{"formula": "Ag3 Ca2 O6 Ru1", "sg": "C2/m, No. 12", "xc": "r²SCAN", "calculated band gap [eV]": 0.86}
{"formula": "Tl2FeCl3F", "sg": "Immm", "xc": "HSE", "calculated band gap [eV]": 2.75}
{"formula": "As3 Mg2 Rb3 Zn1", "sg": "Cmme, No. 67", "xc": "HSE06+D3", "calculated band gap [eV]": 1.80}
{"formula": "Pb3US6", "sg": "P21/c", "xc": "r2SCAN+rVV10", "calculated band gap [eV]": 0.60}
{"formula": "Ba1 Hg2 Pb2 Sr1", "sg": "P3m1, No. 156", "xc": "HSE", "calculated band gap [eV]": 0.00}
{"formula": "HfO2", "sg": "Pca21", "case": "-0.5% uniaxial strain along [100]", "xc": "HSE", "calculated band gap [eV]": 6.08, "experiment": "unstrained HfO2 (phase not stated): band gap 5.9 eV"}
{"formula": "Hf2V2CN3", "sg": "Cmmm", "xc": "optPBE-vdW", "calculated band gap [eV]": 0.00}
{"formula": "Mg1 O6 Ti1 W1", "sg": "P4₂nm, No. 102", "xc": "r2SCAN+U", "calculated band gap [eV]": 2.34}
{"formula": "Mn1 Sn2 Te4(100)", "sg": "C2/m, No. 12", "case": "6.8 Å thick film", "xc": "HSE12", "calculated band gap [eV]": 0.00}
{"formula": "CoNiAlSi2", "sg": "P2/m", "case": "1 + 1 superlattice", "xc": "LDA", "calculated band gap [eV]": 0.00}
{"formula": "Cu2 Ga1 In1 S2 Se2", "sg": "Fmm2, No. 42", "xc": "B1WC", "calculated band gap [eV]": 1.01, "experiment": "Cu2 Ga1 In1 S2 Se2 (alloy, I-42d): band gap 1.56 eV (nanostructure, 295 K, optical absorption)"}
{"formula": "Ir3 Sc1", "sg": "I4/mmm, No. 139", "xc": "HSE", "calculated band gap [eV]": 0.00}
{"formula": "perovskite YbGaO₃", "xc": "HSE", "remark": "doubtful: a missing or small moment may come from starting with too little spin, or none", "calculated band gap [eV]": 0.00}
{"formula": "Cs3Ag2I", "sg": "P4/mmm", "xc": "r²SCAN", "calculated band gap [eV]": 0.52}
{"formula": "I4 S1 Tl6", "sg": "P4/mnc, No. 128", "xc": "LAK", "calculated band gap [eV]": 2.22, "experiment": "band gap 2.04 eV (direct)"}
{"formula": "Br6 Cs2 K1 V1", "sg": "Fm3̄m, No. 225", "case": "magnetic moments reversed on every other (001) plane", "xc": "HSE", "calculated band gap [eV]": 2.69}
{"formula": "ordered Na₀.₅Li₀.₅O", "sg": "Cm, No. 8", "xc": "r2SCANh", "calculated band gap [eV]": 2.99}
{"formula": "BaHo2S4", "sg": "Pnma", "xc": "HSE", "remark": "4f levels left out", "calculated band gap [eV]": 2.58}
{"formula": "ordered Sc₀.₅Al₀.₅N", "sg": "R3̄m, No. 166", "xc": "HSE", "calculated band gap [eV]": 1.89}
{"formula": "O1 Rb1", "sg": "Immm, No. 71", "xc": "r²SCAN", "calculated band gap [eV]": 2.28}
{"formula": "Al2 Ga4 O9", "sg": "C2/m, No. 12", "xc": "HSE", "calculated band gap [eV]": 4.79}
{"formula": "Ta2MoSi2", "sg": "P4/mbm", "case": "(100) surface, 9.8 Å film", "xc": "HSE03", "calculated band gap [eV]": 0.00}
{"formula": "Ag1 La1 Mo2 O8", "sg": "P3̄m1, No. 164", "xc": "r²SCAN", "calculated band gap [eV]": 3.55}
{"formula": "K3 Pu2 S6 Tl1", "sg": "C2/m, No. 12", "xc": "HSE", "calculated band gap [eV]": 0.80}